compound	symmetry	functional	result	measured
monoclinic CsTlPb	#8	DFT (r2SCAN)	phonon entropy Sph(50 K) 63.0 J/(mol K); phonon entropy Sph(100 K) 109.5 J/(mol K); phonon entropy Sph(200 K) 159.6 J/(mol K); phonon entropy Sph(298 K) 189.3 J/(mol K); phonon entropy Sph(600 K) 241.5 J/(mol K); phonon entropy Sph(1000 K) 279.6 J/(mol K)	-
tetragonal EuAu2Cl8	#97	r2SCAN+rVV10	formation energy relative to the convex hull 5 meV atom⁻¹; cohesive energy per atom 3.03 eV/atom; N(EF) 0.55 per eV per atom; unrenormalized Sommerfeld coefficient γ0 14.3 mJ/(mol K²); ρ_calc 4.90 g cm⁻³; formation energy E_f calculated with spin–orbit coupling (SOC) -1.174 eV/atom	-
cubic Zr2CoRu	#225	DFT (r2SCAN)	formation energy relative to the convex hull 25 meV atom⁻¹; cohesive energy per atom 6.09 eV/atom; N(EF) 0.41 per eV per atom; unrenormalized Sommerfeld coefficient γ0 3.88 mJ/(mol K²); ρ_calc 8.35 g cm⁻³	-
orthorhombic acetic acid (C2H4O2)	-	r2SCAN+rVV10	phonon entropy Sph(50 K) 14.4 J/(mol K); phonon entropy Sph(100 K) 38.4 J/(mol K); phonon entropy Sph(200 K) 75.2 J/(mol K); phonon entropy Sph(298 K) 102.4 J/(mol K); phonon entropy Sph(600 K) 171.2 J/(mol K); phonon entropy Sph(1000 K) 241.6 J/(mol K)	-
monoclinic Ti2NbTe4	#12	PBEsol+DMFT	Sommerfeld parameter γ 31.199 mJ/(mol K²)	-
trigonal K3AgCd2F9	#164	DFT (r2SCAN)	formation energy relative to the convex hull 47 meV atom⁻¹; cohesive energy per atom 3.47 eV/atom; N(EF) 0.18 per eV per atom; unrenormalized Sommerfeld coefficient γ0 6.1 mJ/(mol K²); ρ_calc 4.11 g cm⁻³	-
orthorhombic SrCu2O3	#65	DFT (r2SCAN)	isochoric molar heat capacity at 50 K 22.8 J/(mol K); isochoric molar heat capacity at 100 K 61.2 J/(mol K); isochoric molar heat capacity at 200 K 105.0 J/(mol K); isochoric molar heat capacity at 298 K 124.2 J/(mol K); isochoric molar heat capacity at 600 K 142.2 J/(mol K); isochoric molar heat capacity at 1000 K 147.0 J/(mol K)	-
hexagonal ZrCr3Ge2	#194	DFT (r2SCAN)	formation energy relative to the convex hull 91 meV atom⁻¹; cohesive energy per atom 4.22 eV/atom; N(EF) 0.41 per eV per atom; unrenormalized Sommerfeld coefficient γ0 5.76 mJ/(mol K²); ρ_calc 6.94 g cm⁻³	-
monoclinic Cs2Cu2AuBr6	#12	r2SCAN+rVV10	formation energy relative to the convex hull 85 meV atom⁻¹; cohesive energy per atom 2.98 eV/atom; N(EF) 0.20 per eV per atom; unrenormalized Sommerfeld coefficient γ0 5.2 mJ/(mol K²); ρ_calc 5.18 g cm⁻³; formation energy E_f calculated with spin–orbit coupling (SOC) -0.923 eV/atom	-
orthorhombic Cr3B4	#71	DFT (r2SCAN)	isochoric molar heat capacity at 50 K 4.9 J/(mol K); isochoric molar heat capacity at 100 K 31.5 J/(mol K); isochoric molar heat capacity at 200 K 81.2 J/(mol K); isochoric molar heat capacity at 298 K 114.1 J/(mol K); isochoric molar heat capacity at 600 K 154.0 J/(mol K); isochoric molar heat capacity at 1000 K 166.6 J/(mol K)	-
trigonal Ba3Sc2ZrO9	#164	DFT (r2SCAN)	formation energy relative to the convex hull 67 meV atom⁻¹; cohesive energy per atom 6.26 eV/atom; N(EF) 0.48 per eV per atom; unrenormalized Sommerfeld coefficient γ0 16.8 mJ/(mol K²); ρ_calc 5.54 g cm⁻³	-
tetragonal Ta3Sb	#123	DFT (r2SCAN)	formation energy relative to the convex hull 101 meV atom⁻¹; cohesive energy per atom 6.67 eV/atom; N(EF) 0.51 per eV per atom; unrenormalized Sommerfeld coefficient γ0 4.80 mJ/(mol K²); ρ_calc 14.74 g cm⁻³; formation energy E_f calculated with spin–orbit coupling (SOC) -0.078 eV/atom	Ta3Sb (Pm-3n): Sommerfeld coefficient 4.28 mJ/(mol K²) (in a somewhat non-stoichiometric sample, from the heat capacity, on a sintered polycrystal)